First-principles data

HSE06 predicts that orthorhombic NbO5P in Pna2_1, No. 33 has a calculated minimum direct band gap of 3.91 eV and a calculated fundamental gap including spin–orbit effects of 3.89 eV. GW (G0W0@r2SCAN) gives AgCs2SbCl6 double perovskite in Fm-3m, No. 225 a calculated minimum direct band gap of 3.87 eV, a Z(VBM) of 0.77, a Z factor at the conduction band edge of 0.79, a calculated fundamental gap including spin–orbit effects of 2.66 eV and a calculated lowest direct energy gap with spin–orbit effects of 3.80 eV. HSE06 gives Fr4HgP2 in R-3m a calculated minimum direct band gap of 1.33 eV, a calculated fundamental gap including spin–orbit effects of 0.96 eV and a calculated lowest direct energy gap with spin–orbit effects of 1.24 eV. HSE06 gives cubic Pt3Th3Sb4 in I-43d, No. 220 a calculated minimum direct band gap of 1.43 eV. HSEsol gives orthorhombic SnScNaO4 in Pmc2_1, No. 26 a calculated minimum direct band gap of 4.74 eV, a calculated fundamental gap including spin–orbit effects of 4.62 eV, a mass density of 5.11 g/cm3 and an energy above the lowest-energy combination of other phases of 7 meV atom⁻¹. HSE06 predicts that LiScGaZr2N5 in P3m1 has a calculated minimum direct band gap of 2.55 eV and a calculated fundamental gap including spin–orbit effects of 1.86 eV. an optimally tuned hybrid with spin-orbit coupling gives orthorhombic HgBa2S5 in Pnma, No. 62 (geometry from r2SCAN plus rVV10 nonlocal correlation) a calculated minimum direct band gap of 3.37 eV. HSE06 gives monoclinic ErNa3Cl6 in P2_1/c, No. 14 (remark: 4f levels left out) a calculated minimum direct band gap of 6.81 eV. GW (G0W0@r2SCAN) gives BeSiP2 in I-42d a calculated minimum direct band gap of 2.12 eV, a Z(VBM) of 0.78 and a Z factor at the conduction band edge of 0.80. Experiment gives GaS (P63/mmc) a smallest direct gap of 3.05 eV, a band gap of 2.5 eV and a density of 3.75 g/cm³ (hexagonal). HSE06+D3 predicts that β-GaS in P63/mmc has a calculated minimum direct band gap of 2.76 eV, a calculated fundamental gap including spin–orbit effects of 2.18 eV, a mass density of 4.05 g/cm3 and an energy above the lowest-energy combination of other phases of -86 meV atom⁻¹. HSE06 predicts that monoclinic AlBi2Te2BrCl4 in C2/c, No. 15 has a calculated minimum direct band gap of 1.55 eV, a calculated fundamental gap including spin–orbit effects of 0.66 eV and a calculated lowest direct energy gap with spin–orbit effects of 0.66 eV. HSE06 predicts that C14H20BClFeOSn in P-1 has a calculated minimum direct band gap of 4.51 eV, a calculated fundamental gap including spin–orbit effects of 4.46 eV and a calculated lowest direct energy gap with spin–orbit effects of 4.47 eV.